Computed values

According to DFT-r2SCAN, Ni$_{5}$TeZn (P4/mmm, No. 123) has a d$_{NN}$(Ni–Ni) of 2.48 Å, a NN Ni–Zn separation of 2.48 Å and a NN Ni–Te separation of 2.53 Å.

According to r2SCAN+rVV10, amorphous silicon yttrium aluminum oxynitride (Si$_{0.39}$Y$_{0.36}$Al$_{0.25}$O$_{1.233}$N$_{0.308}$) (remark: a learned potential made the glass) has a mass density of 3.81 g/cm³.

According to DFT-PBEsol, AlGaLu$_{4}$Pt$_{4}$ (C2/m, No. 12) has a density of electronic states g(E) within roughly 0.4 eV on either side of the Fermi level of 0.610 states/eV per atom, an arithmetic mean of the Voigt and Reuss shear moduli of 47.15 GPa, an aggregate Young's modulus Y (VRH) of 126.5 GPa, a maximum zone-centre vibrational frequency of the computational cell of 360.4 cm-1, a formation energy referenced to the Immm phases of Lu$_{2}$Pt$_{2}$Al and Lu$_{2}$Pt$_{2}$Ga of -1.850 meV per atom and a Poisson's ratio (Hill) of 0.341.

According to DFT-r2SCAN, P$_{5}$Y (P2$_{1}$/m, No. 11) (at 300 kelvin) has a median MFP of heat-carrying phonons of 56 nm, a median heat-carrier speed of 3.2 km/s and a median relaxation time of heat-carrying phonons of 16 ps.

According to GW (G0W0 from HSE06), ordered CdS$_{0.5}$Se$_{0.5}$ (P$\bar{4}$m2, No. 115) has a calculated lowest direct band-gap energy E$_{dir}$ of 2.003 eV.

At the DFT-HSE06 level, Mg5Te4Se (P3m1) shows a calculated min. direct gap of 2.71 eV.

According to r2SCAN+rVV10, AuCs$_{2}$P$_{2}$Rb$_{3}$ (P6$_{3}$/mmc, No. 194) has a volume per atom of 37 Å^3/atom.

According to r2SCAN+rVV10, Ba2HfSe4 (P21/m) has a formation energy of -2.0 eV per atom.

According to r2SCAN with HSE06 band edges, Li replacing Hg (Li$_{Hg}$) in AgCuHgS$_{4}$Si (I$\bar{4}$, No. 82) has a (1−/0) acceptor level above the valence band of 0.06 eV and a (1−/0) acceptor level below the conduction band of 1.40 eV.

According to r2SCAN+rVV10 with HSE06 band edges, cubic cobalt disilicide (111) deposited on tetragonal AlGaAs$_{2}$(112) [zincblende (110)] (remark: this method failed a lab check: a barrier's change between two metals on one substrate) has an n-type Schottky barrier of 0.663 eV and a p-type Schottky barrier of 1.09 eV.

At the DFT-r2SCAN level, the (11$\bar{2}$0) face of Ag$_{8}$Ba$_{2}$Cd$_{6}$Pt$_{3}$ (R$\bar{3}$m, No. 166) shows a γ$_{surf}$ of 0.8 J/m2.

At the DFT-r2SCAN level, Fe$_{4}$NiPt$_{5}$ (P4/mmm, No. 123) shows a NN Ni–Pt separation of 2.64 Å and a NN Fe–Pt separation of 2.67 Å.

At the DFT-r2SCAN level, the (131) face of CuLa$_{4}$LiO$_{8}$ (Cmmm, No. 65) (half a layer of O termination above 2 La) shows an isotropic part of the surface stress tensor (positive for tension) of 0.5 N/m.

At the DFT-r2SCAN level, the (0001) face of Au$_{2}$Ga$_{2}$HfSc (P$\bar{6}$m2, No. 187) (half a layer of Sc termination above Au) shows an electron work function of 2.7 eV.

At the r2SCAN+rVV10 level, rock-salt EuS (Fm$\bar{3}$m, No. 225) shows an unscreened Drude plasma frequency ħω_p of 1.13 eV, a lowest plasmon energy ħω_pl of 12.18 eV, a solar absorptance at zero transmittance of 76 %, a T$_{lum}$ (film thickness 10 nm) of 78 % and an avg. Im ε$_{inter}$ for λ from 800 to 2500 nm of 9.4.

According to r2SCAN, against HSE06's band edges, O replacing F (O$_{F}$) in Ag$_{2}$Ba$_{5}$F$_{5}$Li$_{3}$Te$_{5}$ (P2/c, No. 13) has a defect donor level below the conduction band edge of 3.11 eV, a min(E$_{T}$ − E$_{V}$, E$_{C}$ − E$_{T}$) for the deepest defect level of 0.10 eV and a dopant acceptor ionization energy E$_{A}$ − E$_{V}$ of 0.10 eV.

At the r2SCAN+U level, GaMoO$_{5}$Sr (C2/c, No. 15) (remark: has imaginary modes; without LO-TO splitting) shows a highest optical phonon frequency at Γ of 806 cm-1.

According to DFT-r2SCAN, the (011) face of GaIrS (Pmn2$_{1}$, No. 31) (half a layer of S termination above Ga) has an electron work function of 4.4 eV.

According to r2SCAN+U+rVV10 shifted to the HSE06 gap, Fe2H2Br7 (P1) has an index of refraction at 589 nm along a principal axis tilted 32° from b of 1.95, a n(589 nm) at 38° from c of 2.01 and a refractive index at 589 nm in a direction 31° from the a axis of 2.25.

At the r2SCAN+rVV10 level, a-Si$_{0.59}$Al$_{0.41}$O$_{1.79}$ (remark: a learned potential made the glass) shows a Born effective charge averaged over Al atoms of 2.65 e, a Born effective charge averaged over O atoms of -1.64 e and a Born effective charge averaged over Si atoms of 3.14 e.

At the DFT-r2SCAN level, F$_{8}$LiNaSc$_{2}$ (Cmmm, No. 65) shows a mean Bader atomic volume of sodium of 7.6 Å³, a mean Bader atomic volume of lithium of 3.2 Å³, a mean Bader atomic volume of scandium of 8.3 Å³ and a mean Bader atomic volume of fluorine of 15.5 Å³.

Experimentally, GeS (Pnma) has a smallest direct gap of 1.6 eV (single crystal, room-temperature absorption). Experimentally, GeS (orthorhombic, Pnma) has a band gap of 1.65 eV (direct). According to DFT-HSE06, GeS (C2/m, No. 12) has a calculated min. direct gap of 2.04 eV and a calculated E$_{g}$ (with SOC) of 1.48 eV.

According to r2SCAN+rVV10, C9H27Ge4 (R-3) has an energy above the convex hull of 75 meV per atom, a cohesion energy of 3.86 eV per atom and a ρ of 1.80 g/cm³.

According to DFT-HSE06, Ba$_{2}$Se$_{2}$Te (I4/mmm, No. 139) has a formation energy of -1.8 eV per atom.